Experimental results

formula	unit-cell volume (lab-measured)
Rb3Sb2Au3 (R-3m, hexagonal axes, 24 atoms per cell, diffraction)	779.8 Å³, or 32.49 Å³ per atom